Task: estimate the HSE06+D3(BJ) result for ReVS3Te in #156 (lattice fixed to that of MoReS3Te).
Answer: theoretical band gap 0.0 eV

Q: What does HSE06 give for the (1 0 1) surface plane of Mo4VGeSi2 in #140 (10.8-Å-thick slab)?
A: The theoretical band gap is 0.0 eV.

Q: What does HSE06 give for TiY2SrN4 in #63?
A: The theoretical band gap is 2.3 eV.

Q: What does r2SCAN give for the (0 1 0) surface plane of WYN3 in #26 (17.7-Å-thick slab)?
A: The theoretical band gap is 1.6 eV.

Q: What does r2SCAN give for TaZr2Ca3N6 in #12?
A: The theoretical band gap is 0.0 eV.

Q: What does RS-DDH give for Au2AgTeSe3I in #8 (+3% uniaxial deformation along [001])?
A: The theoretical band gap is 1.4 eV.

Q: What does HSE06+D3 give for Bi2Sb2STe5 in P2/m (+1% biaxial strain in the (001) plane)?
A: The theoretical band gap is 0.4 eV.

Q: What does HSE06 give for TiOF in #59?
A: The theoretical band gap is 2.3 eV.

Task: estimate the r2SCAN result for Sr2SiO4 in #14.
Answer: theoretical band gap 5.3 eV

Task: estimate the HSE06 result for AlCdCsCl6 in #149.
Answer: theoretical band gap 5.7 eV

Q: What does HSE06 give for Na3NpV2S6 in C2/m?
A: The theoretical band gap is 0.8 eV.

Task: estimate the HSE06 result for Rh2CoAl2 in I4/mmm (remark: doubtful: the cell isn't fully relaxed).
Answer: theoretical band gap 0.0 eV

Q: What does HSE06 give for Al3Rb2CsF12 in #166?
A: The theoretical band gap is 8.6 eV.

Task: estimate the HSE06 with spin-orbit coupling result for Bi3OTe3 in #176.
Answer: theoretical band gap 0.0 eV

Q: What does HSE06 give for Au2PtPd in #123?
A: The theoretical band gap is 0.0 eV.

Q: What does HSE06 give for La6PdPt3Ge4 in C2?
A: The theoretical band gap is 0.0 eV.

Task: estimate the r2SCAN+rVV10 result for CoNa9Si6O18 in #148.
Answer: theoretical band gap 2.5 eV

Q: What does HSE06 give for Ga8InCs3 in #119?
A: The theoretical band gap is 0.6 eV.

In experiments on unstrained MnTe (hexagonal, P63/mmc), the optical gap is 1.35 eV (80 K, optical absorption).
Q: What does HSE06 give for MnTe in #36 (biaxially strained by -2.4% in the (100) plane)?
A: The theoretical band gap is 2.9 eV.

Task: estimate the HSE06 result for the (1 1 0) surface plane of CuNiYLa in #216 (4.9-Å-thick slab).
Answer: theoretical band gap 0.0 eV

Q: What does HSE06+D3(BJ) give for ordered Ta0.5Nb0.5S2 in #164 (biaxially strained by -2% in the (0001) plane)?
A: The theoretical band gap is 0.0 eV.

Q: What does HSE06 give for UBC in #63 (biaxially strained by +2.4% in the (001) plane, cell otherwise fixed)?
A: The theoretical band gap is 0.0 eV.

Q: What does HSE06 give for Ni2PtCoSi5 in #156?
A: The theoretical band gap is 0.0 eV.

Task: estimate the HSE06 result for B4N2PAs in #160 (-1% uniaxial deformation along [0001]).
Answer: theoretical band gap 0.7 eV

Task: estimate the HSE06 result for Rh3InLi4O8 in #166.
Answer: theoretical band gap 3.3 eV

Task: estimate the r2SCAN+D3(BJ) result for ThSe2Cl2 in #12 (biaxially strained by +1.5% in the (001) plane).
Answer: theoretical band gap 1.3 eV

Task: estimate the HSE06 result for Cd2CaSr2Sb2F4 in #139.
Answer: theoretical band gap 1.7 eV

Q: What does HSE06 give for BaZnAl2 in R-3m?
A: The theoretical band gap is 0.0 eV.

In the lab, Li2In2GeS6 (Cc) shows a band gap of 3.45 eV (powder).
Task: estimate the DD-r2SCANH with spin-orbit coupling result for Li2In2GeS6 in Cc.
Answer: theoretical band gap 3.7 eV

Q: What does OFR2 give for Pt5V in #65?
A: The theoretical band gap is 0.0 eV.

Q: What does HSE06 give for CuKCs4Sb2 in #166?
A: The theoretical band gap is 1.3 eV.

Task: estimate the r2SCAN+U result for HfScMnCu3O6 in #182.
Answer: theoretical band gap 2.5 eV